Crystal & Space group & Method & Result & experimental value \\
\hline
tetragonal MgCdGe2P4 & I-4, tetragonal & hybrid DFT (HSE06) & calculated smallest direct band-gap energy Eg,dir 2.15 eV; calculated band gap with SOC 2.13 eV & - \\
Bi2Ti2O7 & P41212 & r2SCANh & calculated smallest direct band-gap energy Eg,dir 3.73 eV; calculated band gap with SOC 3.36 eV; density ρ 7.40 g/cc; energy above the lowest-energy combination of other phases 36 meV/atom & Bi2Ti2O7 (Fd-3m): band gap = 2.9 eV (powder); Bi2Ti2O7 (pyrochlore, Fd-3m): band gap = 2.8 eV (approximate) \\
tetragonal ordered Hg0.75Zn0.25Te & I-42m, tetragonal & r2SCANh & calculated smallest direct band-gap energy Eg,dir 0.46 eV; density ρ 7.34 g/cc; energy above the lowest-energy combination of other phases 5 meV/atom & - \\
orthorhombic ZnInGaO4 & Cmcm, orthorhombic & DFT (r2SCAN) & calculated smallest direct band-gap energy Eg,dir 1.66 eV & ZnInGaO4 (R-3m): band gap = 3.27 eV (powder, optical gap) \\
RaCuTe2O7 & Ama2 & DFT (r2SCAN) & calculated smallest direct band-gap energy Eg,dir 1.76 eV; calculated band gap with SOC 1.67 eV & - \\
eakerite (Ca2Al2SnSi6O18(OH)2·2H2O) & - & hybrid DFT (HSE06) & calculated smallest direct band-gap energy Eg,dir 6.55 eV; calculated band gap with SOC 6.42 eV; calculated SOC-corrected minimum direct gap 6.55 eV & - \\
Rb2SrV4O12 & P4/nbm & hybrid DFT (HSE06) & calculated smallest direct band-gap energy Eg,dir 4.41 eV; calculated band gap with SOC 4.41 eV & - \\
LaPaS4 & R-3m & hybrid DFT (HSE06) & calculated smallest direct band-gap energy Eg,dir 2.78 eV & - \\
rhombohedral KRhTe2 & R-3m, rhombohedral & hybrid DFT (HSE06) & calculated smallest direct band-gap energy Eg,dir 1.36 eV; calculated band gap with SOC 0.65 eV; calculated SOC-corrected minimum direct gap 1.22 eV & - \\
orthorhombic SrCd2Br6·8H2O & P21212, orthorhombic & hybrid DFT (HSE06) & calculated smallest direct band-gap energy Eg,dir 4.47 eV; calculated band gap with SOC 4.24 eV & - \\
monoclinic K2AcPuTe4 & P2/m, monoclinic & hybrid DFT (HSE06) & calculated smallest direct band-gap energy Eg,dir 2.24 eV & - \\
15R-ZnS & R3m & hybrid DFT (HSE06) & calculated smallest direct band-gap energy Eg,dir 3.40 eV; calculated band gap with SOC 3.38 eV & ZnS (sphalerite, F-43m): band gap = 3.6 eV (at Γ); ZnS (zincblende, F-43m): band gap = 3.7 eV (300 K) \\
orthorhombic MgFeCrO4 & Imma, orthorhombic & r2SCAN+U & calculated smallest direct band-gap energy Eg,dir 1.64 eV & - \\
rhombohedral Ca3SnI8 & R-3m, rhombohedral & hybrid DFT (HSE06) & calculated smallest direct band-gap energy Eg,dir 2.85 eV; calculated band gap with SOC 2.50 eV; calculated SOC-corrected minimum direct gap 2.61 eV & - \\
rhombohedral Ca3FeRhO6 & R-3c, rhombohedral & hybrid DFT (HSE06) & calculated smallest direct band-gap energy Eg,dir 2.81 eV & - \\
triclinic C4H10N8O6 & P-1, triclinic & hybrid DFT (HSE06) & calculated smallest direct band-gap energy Eg,dir 2.91 eV; calculated band gap with SOC 2.91 eV & - \\